Calculated properties

cubic Ni2CoSe4 (Fd-3m), double counting: fixed, kelvin: 600 by PBEsol+DMFT at 600 K with a fixed double counting → smaller of the magnetic-ion shares of the valence and conduction band edge states in DMFT, taken as 0 when no gap exists or a wide band sets it 0.0 %, electronic heat capacity coefficient by DMFT 14.0 mJ/(mol K²)
hexagonal Ni6GaGe (P-6m2), double counting: fixed, kelvin: 600 by PBEsol+DMFT at 600 K with a fixed double counting → smaller of the magnetic-ion shares of the valence and conduction band edge states in DMFT, taken as 0 when no gap exists or a wide band sets it 0.0 %, electronic heat capacity coefficient by DMFT 19.2 mJ/(mol K²)
Ni3V2S6 (P-31m), double counting: fixed, kelvin: 600 by PBEsol+DMFT at 600 K with a fixed double counting → smaller of the magnetic-ion shares of the valence and conduction band edge states in DMFT, taken as 0 when no gap exists or a wide band sets it 0.0 %, electronic heat capacity coefficient by DMFT 36 mJ/(mol K²)
ThCr2Si2-type KNi2Se2 by PBEsol+DMFT at 600 K with a fixed double counting → smaller of the magnetic-ion shares of the valence and conduction band edge states in DMFT, taken as 0 when no gap exists or a wide band sets it 0.0 %, electronic heat capacity coefficient by DMFT 27.0 mJ/(mol K²); vs experiment: Sommerfeld coefficient = 44 mJ/(mol K²) (with a mass enhanced only at low temperatures, from 2 to 10 K, by heat capacity, on a powder)
tetragonal BaCo2S2 (I4/mmm), double counting: fixed, kelvin: 600 by PBEsol+DMFT at 600 K with a fixed double counting → smaller of the magnetic-ion shares of the valence and conduction band edge states in DMFT, taken as 0 when no gap exists or a wide band sets it 0.0 %, electronic heat capacity coefficient by DMFT 93.0 mJ/(mol K²)
cubic LaPd3O4 (Pm-3n), double counting: following, kelvin: 600 by PBEsol+DMFT at 600 K → smaller of the magnetic-ion shares of the valence and conduction band edge states in DMFT, taken as 0 when no gap exists or a wide band sets it 0.0 %, electronic heat capacity coefficient by DMFT 16.0 mJ/(mol K²)
O3-NaTiO2 (R-3m), double counting: following, kelvin: 600 by PBEsol+DMFT at 600 K → smaller of the magnetic-ion shares of the valence and conduction band edge states in DMFT, taken as 0 when no gap exists or a wide band sets it 0.0 %, electronic heat capacity coefficient by DMFT 9.6 mJ/(mol K²)
orthorhombic CoO2 (Pbcn), double counting: following, kelvin: 600 by PBEsol+DMFT at 600 K → smaller of the magnetic-ion shares of the valence and conduction band edge states in DMFT, taken as 0 when no gap exists or a wide band sets it 0.0 %, electronic heat capacity coefficient by DMFT 17.1 mJ/(mol K²)
cubic Ti3AlH (Pm-3m), double counting: fixed, kelvin: 600 by PBEsol+DMFT at 600 K with a fixed double counting → smaller of the magnetic-ion shares of the valence and conduction band edge states in DMFT, taken as 0 when no gap exists or a wide band sets it 0.0 %, electronic heat capacity coefficient by DMFT 13.5 mJ/(mol K²)
tetragonal CoSe, double counting: fixed, kelvin: 600 by PBEsol+DMFT at 600 K with a fixed double counting → smaller of the magnetic-ion shares of the valence and conduction band edge states in DMFT, taken as 0 when no gap exists or a wide band sets it 0.0 %, electronic heat capacity coefficient by DMFT 13.6 mJ/(mol K²)
cubic NaRh2O4 (Fd-3m), double counting: following, kelvin: 600 by PBEsol+DMFT at 600 K → smaller of the magnetic-ion shares of the valence and conduction band edge states in DMFT, taken as 0 when no gap exists or a wide band sets it 0.0 %, electronic heat capacity coefficient by DMFT 32.2 mJ/(mol K²)
orthorhombic KNiCoSe2 (C222), double counting: fixed, kelvin: 600 by PBEsol+DMFT at 600 K with a fixed double counting → smaller of the magnetic-ion shares of the valence and conduction band edge states in DMFT, taken as 0 when no gap exists or a wide band sets it 0.0 %, electronic heat capacity coefficient by DMFT 53.5 mJ/(mol K²)